{"formula": "RbInSe", "sg": "Cmcm", "xc": "HSE06", "calculated band gap [eV]": 0.33}
{"formula": "Au3Sn4", "sg": "R-3m", "xc": "HSE06", "calculated band gap [eV]": 0.00}
{"formula": "NbRe", "sg": "Pm3̄m", "xc": "r2SCAN", "calculated band gap [eV]": 0.00, "lab value": "NbRe (phase not stated): band gap = 0 eV (a metal, no gap)"}
{"formula": "Ta₂W₂Nb", "sg": "I4mm", "xc": "HISS+SOC", "calculated band gap [eV]": 0.00}
{"formula": "Hf₃Zr₄SiO₁₆", "sg": "P4̄2m", "xc": "HSE06", "calculated band gap [eV]": 5.72}
{"formula": "Rb₂CdUSe₄", "sg": "P2/m", "xc": "r²SCAN+rVV10", "calculated band gap [eV]": 0.58}
{"formula": "NaAgSe", "sg": "P6₃/mmc", "xc": "HSE06", "calculated band gap [eV]": 0.65}
{"formula": "LiAg2PSe4", "sg": "I-4", "xc": "HSE06", "calculated band gap [eV]": 1.94}
{"formula": "MgGeSb2", "sg": "I-42d", "xc": "evGW0", "calculated band gap [eV]": 1.17}
{"formula": "Cu₂HgSnS₄", "sg": "Fmm2", "xc": "r2SCAN", "calculated band gap [eV]": 0.00, "lab value": "Cu2HgSnS4 (I-42m): band gap = 0.9 eV (powder, diffuse reflectance)"}
{"formula": "CeAg₂TeO₆", "sg": "R3̄", "xc": "HSE06", "calculated band gap [eV]": 2.66}
{"formula": "Ti₃CoS₆", "sg": "R3̄", "xc": "GFN1-xTB (tight binding)", "remark": "doubtful: it relaxed to a cell whose proportions differ from the given one's by over 8%", "calculated band gap [eV]": 0.00, "lab value": "Co0.3333TiS2 (alloy): band gap = 0 eV (a metal, no gap)"}
{"formula": "In₂CoNiBi₂", "sg": "R3m", "case": "lattice parameters set to In₂CoNiSb₂ values", "xc": "PBEsol+DMFT", "calculated band gap [eV]": 0.00}
{"formula": "ScAuAl", "sg": "P-62c", "xc": "LDA", "calculated band gap [eV]": 0.00}
{"formula": "caesium bifluoride", "sg": "P6₃/mmc", "xc": "HSE06", "calculated band gap [eV]": 8.04}
{"formula": "Cs₂KTaTe₄", "sg": "I4̄2m", "xc": "HSE06", "calculated band gap [eV]": 2.07}
{"formula": "ordered Na₀.₅Li₀.₅MnF₃", "sg": "R3", "xc": "HSE06", "calculated band gap [eV]": 5.28}
{"formula": "LiCaP", "sg": "Pnma", "xc": "r2SCAN", "calculated band gap [eV]": 1.66}
{"formula": "Ta₂VPt₃", "sg": "Pmma", "xc": "r2SCAN", "calculated band gap [eV]": 0.00}
{"formula": "MnBrF", "sg": "P2₁/m", "xc": "HSE06", "calculated band gap [eV]": 4.55}
{"formula": "La₅RuPt₂", "sg": "C2/m", "xc": "r2SCAN", "calculated band gap [eV]": 0.00}
{"formula": "RaSrI4", "sg": "R-3m", "xc": "HSE06", "calculated band gap [eV]": 4.31}
{"formula": "dysprosium iodate", "sg": "P2₁/c", "xc": "HSE06", "remark": "4f levels left out", "calculated band gap [eV]": 5.02}
{"formula": "Y₂ZnNi₃", "sg": "R3̄m", "xc": "HISS", "calculated band gap [eV]": 0.00}